Compound  Space group  Case  experiment  Method  Volume [Å³ per atom]
ZrThBa2O6  Fm-3m, cubic  -  -  hybrid DFT (HSE06)  17
Pd2AuTe3Se3  R3  -  -  r²SCAN+rVV10  22
zinc-blende aluminum phosphide  F-43m, cubic  -  -  PET-OMat-S+D3(BJ) (machine-learned potential)  20
ZnSe (zinc selenide)  -  +1% biaxial strain in the (111) plane  unstrained ZnSe (F-43m): volume = 22.76 Å³/atom (diffraction)  DFT-PBEsol  23
Al2GaAs3  I-4m2, tetragonal  -  -  PET-MAD-S 1.6 (machine-learned potential)  23
AlAsO4 (aluminum arsenate)  P3121, trigonal  -  volume = 13.61 Å³/atom (173 K, diffraction)  r²SCAN+D4  13
BiTl2HgAu2  R3m, rhombohedral  -  -  DFT (r2SCAN)  27
zinc-blende InP  F-43m  -1.5% biaxial strain in the (001) plane  unstrained InP (F-43m): volume = 25.41 Å³/atom (diffraction)  GFN1-xTB (tight binding)  26
ZrOs2  P63/mmc  -  volume = 16.57 Å³/atom (diffraction)  DFT-PBEsol  16
WBeBa2O6  Fm-3m, cubic  -  -  DFT (r2SCAN)  12
LiKTe  P4/nmm, tetragonal  -  volume = 30.12 Å³/atom (diffraction)  DFT-PBEsol  29
beta-cristobalite silica  I-42d, tetragonal  -2% uniaxial strain along [001]  unstrained SiO2 (P3221): volume = 12.54 Å³/atom (diffraction)  Vashishta (force field)  14